Simulation summary

Task: estimate the r2SCAN meta-GGA result for Y3IrAl3Ge2 (P-62m).
Answer: calculated band gap 0.00 eV

Q: What does r2SCAN meta-GGA give for ScTi2Ni3 (P4/mmm)?
A: The shear modulus is 52.1 GPa, the Young's modulus is 140 GPa, the Poisson ratio is 0.34, the density is 6.16 g/cm³, the hydrostatic bulk modulus is 145 GPa and the universal anisotropy index is 0.30.

Q: What does PET-MAD-S 1.6 (machine-learned potential) give for NiP2 (Pa-3) (on the lattice of PtP2)?
A: The bulk modulus is 57 GPa.

Task: estimate the r2SCAN meta-GGA result for HfGaGe (Cmcm).
Answer: states at the Fermi level 0.36 per eV per atom

Task: estimate the CHGNet 0.3.0 (machine-learned potential) result for CoPd3 (P4/mmm) ((001)-plane biaxial strain: +2%).
Answer: lowest optical phonon at the zone centre (negative if imaginary) 73.01 cm⁻¹

Q: What does PET-OMAD-S (machine-learned potential) give for RuSn2 (I4/mcm) ((110)-plane biaxial strain: +2%)?
A: The volume is 19.6 Å³ per atom.
Experimentally, unstrained RuSn2 (I4/mcm) has a volume of 19.37 Å³/atom (diffraction).

Task: estimate the r²SCAN+rVV10 result for BeHBr (Cmc2_1).
Answer: calculated least direct gap 5.58 eV

Task: estimate the r2SCAN meta-GGA result for ScAl3Ge3 (R-3).
Answer: volume 20.4 Å³ per atom

Task: estimate the r2SCAN meta-GGA result for Sc6InP2Se3 (C2/m).
Answer: permittivity at 633 nm (ε1) 1.2 and permittivity at 633 nm (ε2) 10

Q: What does r2SCAN meta-GGA give for K2(HCO3)F·H2O (P21/m) (remark: without LO-TO splitting)?
A: The top optical phonon is 3505 cm⁻¹.

Task: estimate the r²SCAN+rVV10 with HSE06 band edges result for F-43m NbFeSb(100) on Pm-3m BaSnO3(100), fit 2.
Answer: valence offset (film less substrate) 2.56 eV and conduction offset (film less substrate) 1.23 eV

Task: estimate the r2SCAN meta-GGA result for Ti3Sb (I4/mcm).
Answer: largest spin moment within a sphere 0.28 μB and best other order less best altermagnet -2.1 meV per magnetic atom

Q: What does r2SCAN meta-GGA give for Y5Pt2Au2 (Cmce)?
A: The unscreened plasma energy of free electrons is 2.09 eV, the least unscreened plasma energy over polarisations is 1.84 eV, the lowest plasmon is 11.95 eV, the plasmonic quality −ε1/ε2 at 633 nm is 0.35, the sunlight absorbed by an opaque piece is 41 % and the daylight through a 10 nm film is 31 %.

Task: estimate the r2SCAN meta-GGA result for NbIr2Cu (I4/mmm).
Answer: unscreened plasma energy of free electrons 5.72 eV, least unscreened plasma energy over polarisations 5.03 eV, lowest plasmon 14.55 eV, sunlight absorbed by an opaque piece 39 %, daylight through a 10 nm film 20 % and width of hyperbolic range 0.00 eV

Q: What does rVV10 give for CoZnI3Br (P1)?
A: The net moment is 0.50 μB per atom.

Task: estimate the EAM (force field) result for Pd5Ag3 (Cmmm).
Answer: volume 15.4 Å³ per atom